DFT results

compound & space group & case & method & result & expt. \\
\hline
Ti & - & (0001)-oriented slab, ca. 9 Å thick, outermost titanium exchanged for tantalum & DFT (PBEsol) & avg. NN distance r$_{NN}$ 2.859 Å; vertical distance between the top and bottom atoms 6.970 Å; substituent–host nearest-neighbor distance in the film 2.859 Å & - \\
Na2SrHgSb2 & Pmc21 & temperature: 300 & Boltzmann equation in PET-MAD, on a structure that the potential relaxed and DFT didn't & relative coherence contribution to the lattice thermal conductivity at 300 K (BTE, machine-learned potential) 35 %; relative contribution of four-phonon processes to the scattering of heat-carrying modes at 300 K, from the Boltzmann transport equation with a machine-learned potential 14 %; phonon mean free path at which the normalized cumulative κ$_{L}$ reaches 0.5 (BTE with an MLFF, T = 300 K) 5.3 nm & - \\
Y$_{2}$O$_{2}$S & P6$_{3}$/mmc & - & DFT (r2SCAN) & density 4.86 g/cm^3; energy above the lowest-energy combination of other phases 12 meV/atom; atomisation energy per atom 6.88 eV/atom & Y2O2S (hexagonal, P-3m1): density = 4.9 g/cm³ \\
NaYS$_{2}$ & R$\bar{3}$m & - & DFT (PBEsol) & V/N 22.1 Å3/atom & volume = 22.49 Å³/atom (302 K, diffraction) \\